LT-TbTiGe was studied in DFT-r2SCAN, where its per-atom electron population of the occupied Ge(4p) states equals 3.3 and its DOS-weighted average of E − EF over occupied Ge 4p states equals -2.34 eV.
Within WC, CsMnBr3 in P63/mmc (remark: not the ground state) is found to have an average volume per atom of 31.3 Å³ per atom. Experiment gives CsMnBr3 (P63/mmc) a volume of 32.76 Å³/atom (diffraction).
Within DFT-HSE06, Ba₂FeScO₅ in Cmc2₁, orthorhombic is found to have a maximum absolute local magnetic moment on Fe (atomic-sphere integration) of 3.70 μB and a maximum absolute local magnetic moment on O (atomic-sphere integration) of 0.23 μB.
BaZnIn₂Sn in I4mm, tetragonal was studied in DFT-r2SCAN, where its ε′(633 nm) equals 0.42 and its imaginary part of the dielectric function at 633 nm equals 29.
Ba0.5Sr0.5Zr0.75Hf0.25O3/Ba0.5Ca0.5Zr0.75Ge0.25O3 on Ba0.5Sr0.5Zr0.75Hf0.25O3(001) was studied in a dielectric-dependent hybrid with spin–orbit coupling, where its valence-band offset (first layer minus the second layer) equals -0.050 eV, its computed band gap Eg of the first layer equals 5.609 eV and its computed band gap Eg of the second layer equals 5.665 eV.
BiMg₂O₂(PO₄) in Cmcm, orthorhombic was studied in DFT-r2SCAN, where its electron effective mass along [001] equals 0.46 m_e, its me* along a equals 0.92 m_e and its me*[010] equals 30 m_e.
Wadsley–Roth Nb₁₂WO₃₃ was studied in DFT-r2SCAN (remark: signs depend on the cell's orientation), where its r22^el equals -1.05 pm/V, its r61^el equals -0.07 pm/V, its r32^el equals -0.22 pm/V, its r12^el equals -0.07 pm/V, its r43^el equals -0.23 pm/V and its r41^el equals 0.03 pm/V.
Within DFT-r2SCAN, Ti3Ni2Pd3 in Immm is found to have a shortest Ti–Ni distance of 2.49 Å, a shortest Ni–Pd distance of 2.67 Å and a shortest Ti–Pd distance of 2.67 Å.
Within DFT-r2SCAN, FeIr₂ in P3̄m1, trigonal is found to have a bulk modulus B of 284 GPa.
BaZnSn₂Se₆ in C2/c, monoclinic was studied in r²SCAN+rVV10, where its unsigned quadrupole coupling constant (QCC) of Zn equals 18.5 MHz, its highest Zn NQR frequency equals 5.47 MHz, its Vzz at the Sn nucleus equals 14.7 ×10²¹ V/m² and its ηQ(Sn) equals 0.74.
Within DFT-HSE06, Zn₃Fe₂(SeO₃)₆ in P2₁/c, monoclinic is found to have a maximum absolute local magnetic moment on Fe (atomic-sphere integration) of 4.02 μB and a maximum absolute local magnetic moment on O (atomic-sphere integration) of 0.12 μB.
Within r²SCAN with HSE06 band edges, a magnesium dopant on an aluminum site in rhombohedral perovskite BiAlO₃ (at the chemical potential limit most favorable to the defect) is found to have an E_form (EF at midgap) of -0.14 eV.
Within DFT-HSE06, an aluminum dopant on a scandium site next to a magnesium dopant on a scandium site in cubic scandium(III) oxide in Ia3̄, cubic (remark: the host may rearrange around Al_Sc–Mg_Sc(+2); another spin is within 0.1 eV) is found to have a spin magnetic moment in the +2 charge state of 3 μB.
KBaB₅O₉ in P2₁/c, monoclinic was studied in optB86b-vdW, where its computed minimum direct energy gap equals 5.15 eV.
a trigonal HfS₂(0001)/hexagonal GdInO₃(112̄0) junction was studied in r²SCAN+rVV10 with HSE06 band edges (remark: 4f levels left out), where its valence-band offset (film minus the substrate) equals -0.36 eV and its conduction-band offset (film minus the substrate) equals -2.05 eV.
The (1 0 0) facet of cubic hafnium pyrophosphate in Pa3̄, cubic (outermost layer O, subsurface P) was studied in DFT-r2SCAN, where its surface energy γ equals 0.90 J/m².
Within DFT-r2SCAN, GaAl4N5 in I4/m is found to have an orientationally averaged effective hole mass (harmonic average) of 0.587 m_e.
Sr₂Al₂O₅ in Pbca, orthorhombic was studied in DFT-HSE06, where its computed energy band gap equals 5.91 eV.
Within HSE06 with spin–orbit coupling, NbGa₃ in I4/mmm, tetragonal is found to have a Seebeck tensor component Saa at room temperature without doping of 4 uV/K, a Seebeck tensor component Saa at 600 K without doping of 14 uV/K, a Seebeck tensor component Saa at 900 K without doping of 23 uV/K, an intrinsic c-axis thermopower at room temperature of -35 uV/K, an intrinsic c-axis thermopower at 600 K of -36 uV/K and an intrinsic c-axis thermopower at 900 K of -29 uV/K.
Sc2TaFe in P4mm was studied in DFT-r2SCAN, where its per-atom electron population of the occupied Sc(3d) states equals 1.9, its DOS-weighted average of E − EF over occupied Sc 3d states equals -1.18 eV, its per-atom electron population of the occupied Ta(5d) states equals 4.2, its DOS-weighted average of E − EF over occupied Ta 5d states equals -1.99 eV, its per-atom electron population of the occupied Fe(3d) states equals 6.9 and its DOS-weighted average of E − EF over occupied Fe 3d states equals -1.94 eV.
A hydrogen interstitial defect in Ba₂Y₂O₅ in C2/m, monoclinic was studied in r²SCAN with HSE06 band edges, where its (−/+) level relative to the valence band maximum equals 3.00 eV and its (−/+) level's depth below the conduction band minimum equals 1.35 eV.
Within DFT-r2SCAN, CePmS₃ in Pnma, orthorhombic is found to have a mean atoms-in-molecules (AIM) basin volume for Ce of 19.7 Å^3, a mean atoms-in-molecules (AIM) basin volume for Pm of 18.2 Å^3 and a mean atoms-in-molecules (AIM) basin volume for S of 27.1 Å^3.
CaCd₂NpO₆ in R3, rhombohedral was studied in DFT-r2SCAN, where its hull distance equals 31 meV per atom, its cohesive energy equals 4.99 eV per atom, its density equals 7.03 g cm⁻³ and its DFT+SOC formation energy equals -2.452 eV per atom.
Within r²SCAN+rVV10 with HSE06 band edges, an aluminum dopant on a zinc site in ordered Cd₀.₇₅Zn₀.₂₅Se in P4̄3m, cubic (at the chemical potential limit most favorable to the defect) is found to have a formation energy at the VBM for charge state +1 of -1.45 eV and a formation energy at the VBM for charge state 0 of 0.23 eV.
Within DFT-r2SCAN, PrThPd6 in Fm-3m is found to have a shear modulus of 60 GPa and a Young's modulus of 158 GPa.
Within r²SCAN+U, La2TiVO6 in P21/c is found to have a Neel temperature of 33 K, a molecular-field ordering temperature of 50 K, a Weiss constant θ of -92 K, a width of the magnon spectrum of 13 meV, a maximum magnon velocity of 7.6 km/s and a minimum magnon velocity v_min of 2.7 km/s.
Within r²SCAN+U, Ca₂MgFe(CO₃)₄ in P1̄, triclinic is found to have a me* (16° from a*) of 3.3 m_e, a me* (9° from [11̄1]) of 6.8 m_e and a me* (17° from [011]) of 7.9 m_e.
Ni₂PtIn in I4/mmm, tetragonal was studied in DFT-r2SCAN, where its Vzz at the Ni nucleus equals 1.02 ×10²¹ V/m², its ηQ(Ni) equals 0.00, its unsigned quadrupole coupling constant (QCC) of Ni equals 4.01 MHz, its highest Ni NQR frequency equals 2.01 MHz, its Vzz at the In nucleus equals 2.55 ×10²¹ V/m² and its ηQ(In) equals 0.00.
BaZrGeO₅ in C2/c, monoclinic was studied in DFT-r2SCAN, where its Froehlich coupling parameter of the electron polaron equals 2.71, its binding energy of the electron polaron equals 166 meV, its polaron mass for electrons equals 1.0 m_e and its average LO phonon energy equals 59 meV.
Within r²SCAN+rVV10, ordered Mg₀.₂₅Cd₀.₇₅Te in I4̄2m, tetragonal is found to have a one-dimensional rms displacement of Mg atoms at 0 K of 0.064 Å, a one-dimensional rms displacement of Cd atoms at 0 K of 0.049 Å and a one-dimensional rms displacement of Te atoms at 0 K of 0.043 Å.
Within DFT-HSE06, Tl₃Co₂Br₈ in P1̄, triclinic is found to have a computed energy band gap of 0.00 eV.
SrNbNO₂ in P4mm, tetragonal (shear strain of +4.5% between the [100] and [001] directions) was studied in DFT-PBEsol, where its computed Eg^dir equals 1.420 eV. Measurements on unstrained SrNbNO2 (perovskite, I4/mcm) find a band gap of 1.8 eV (powder, UV-vis diffuse reflectance spectroscopy).